DFT results

Within DFT (r2SCAN), chalcopyrite copper iron sulfide is found to have a highest mode slope of 6.5 cm-1/GPa, a highest mode Gruneisen parameter of 1.51, a least Gruneisen parameter of modes from 50 cm-1 of -1.1 and a bulk modulus of 84 GPa. Experiment gives it a bulk modulus of 69.9 GPa (chalcopyrite, tetragonal, powder, high-pressure X-ray diffraction).

K$_3$Al$_4$(PO$_4$)$_2$F$_9$ [P2$_1$/m, no. 11] was studied in hybrid DFT (HSE06), where its calculated band gap equals 7.5 eV.

Within hybrid DFT (HSE06), Tl$_4$HfTe$_4$ [R-3, no. 148] is found to have a calculated band gap of 0.8 eV.

Within PET-OMAD-S (machine-learned potential), Be$_2$Sn$_2$PAs$_3$ [C2, no. 5] is found to have a lowest optical phonon at the zone centre (negative if imaginary) of 81.46 cm⁻¹.

Pm-3m Ni3Ge(111) on R-3m Bi2Se3(0001) was studied in r²SCAN+rVV10 (remark: this method failed a lab check: work of separation), where its work of separation equals 0.869 J/m².

Au$_2$WSe$_4$ [I-42m, no. 121] was studied in a learned potential, on a structure that the potential relaxed and DFT didn't, where its volume by a learned potential, on a structure that it relaxed and DFT didn't equals 24.91 Å³ per atom, its formation energy by a learned potential, on a structure that it relaxed and DFT didn't equals -0.104 eV per atom and its energy above rivals by a learned potential, on a structure that it relaxed and DFT didn't equals 176 meV per atom.

Within DFT (r2SCAN), Ta$_2$VPt$_3$ [Pmma, no. 51] is found to have a largest spin moment within a sphere of 1.67 μB.

Te substituting for Sb (site 4 of 4) in Ga5Al2Sb7 [I-4m2] (1 in 14) was studied in r²SCAN+SOC (remark: doubtful: it includes the strain energy of another functional's geometry), where its substitution energy equals 0.6 eV.

Within r²SCAN+rVV10 with HSE06 band edges, Se on In's site in BaIn2Se4 [Fddd] (site 32h at 0.09 0.3 0.25, in the growth that favours it most) (remark: further charges may be stable) is found to have a formation energy with Fermi level at valence band top (charge +3) of 0.16 eV, a formation energy with Fermi level at valence band top (charge +2) of 0.30 eV, a formation energy with Fermi level at valence band top (charge +1) of 0.45 eV, a formation energy with Fermi level at valence band top (charge 0) of 1.47 eV, a formation energy with Fermi level at valence band top (charge -1) of 2.68 eV and a formation energy with Fermi level at valence band top (charge -2) of 4.97 eV.

Within r²SCAN+D3(BJ)-ATM, the Ti$_5$VGa$_6$(001) surface [Immm, no. 71] (t$_{film}$ = 17.5 Å) is found to have a surface energy of 1.7 J/m².

Li$_2$HgGeTe$_4$ [I-42m, no. 121] was studied in DFT (r2SCAN), where its lowest optical phonon at the zone centre (negative if imaginary) equals 32.32 cm⁻¹.

Pb$_2$HgS$_2$Cl$_2$ [C2/m, no. 12] was studied in hybrid DFT (HSE06), where its calculated smallest direct gap equals 3.274 eV.

Sc$_2$AuSi$_2$ [C2/m, no. 12] was studied in DFT (r2SCAN), where its states at Fermi level with spin-orbit coupling equals 0.53 per eV per atom.

Within r²SCANh, of the electrons alone, at long wavelengths, Lu$_2$WO$_6$ [P2/c, no. 13] is found to have a refractive index of 2.100 and a birefringence of 0.094.

WMoNi$_4$ [Pmmm, no. 47] was studied in DFT (r2SCAN), where its colour CIELAB (L*) equals 82, its colour CIELAB (a*) equals -1, its colour CIELAB (b*) equals -2 and its colour CIELAB (C*) equals 2.

Within r²SCAN+D3(BJ), PdNb$_2$Se$_2$S$_4$ [C2/m, no. 12] is found to have a density of 5.304 g/cm³, a mean distance to the nearest neighbour of 2.425 Å, a lattice constant a of 12.14 Å, a lattice constant b of 3.301 Å, a lattice constant c of 9.951 Å and a β of the conventional cell of 114.8 °.

CsZr2(AsO4)3 [R-3c] was studied in hybrid DFT (HSE06), where its calculated least direct gap equals 6.62 eV and its calculated band gap with spin-orbit coupling equals 6.61 eV.

Be$_5$Hf [P6/mmm, no. 191] was studied in hybrid DFT (HSE06), where its volume equals 10 Å³ per atom.

Rb$_2$Na$_4$Co$_2$O$_5$ [P4$_2$/mnm, no. 136] was studied in r²SCAN+U and HSE06, where its electronic permittivity equals 3.10, its ionic permittivity equals 9.20, its refractive index equals 1.76, its birefringence equals 0.016, its reflectance below the gap equals 0.076 and its electronic polarisability equals 20.7 Å³ per formula unit.

Within r²SCAN with spin–orbit coupling, Cr$_4$SnTe$_8$ [R-3m, no. 166] is found to have an orbital moments (spins along c, Sn) of 0.001 μB.

ZnSb2 [P43212] was studied in DFT (r2SCAN), where its net moment equals 0.0 μB per atom.

magnesium dimolybdate [P2$_1$/c, no. 14] was studied in an optimally tuned hybrid (PBE-based), where its tuned share of exact exchange at short range equals 24.4 % and its spread of the Wannier function that it's tuned on equals 1.02 Å².

Within r²SCAN+rVV10, the neutral zirconium vacancy (V$_{Zr}$) in Zr$_3$TeCl$_7$ [P3m1, no. 156] (Zr-rich regime) is found to have a defect formation energy of 2.3 eV.

CaY5 [P-62m] was studied in DFT (r2SCAN), where its plasma frequency equals 1.65 eV, its rms Fermi velocity equals 2.31 ×10⁵ m/s, its resistivity times mean free path equals 45.3 ×10⁻¹⁶ Ω m², its lowest plasma frequency equals 1.04 eV, its highest plasma frequency equals 1.88 eV and its resistivity times mean free path along best axis equals 35.9 ×10⁻¹⁶ Ω m².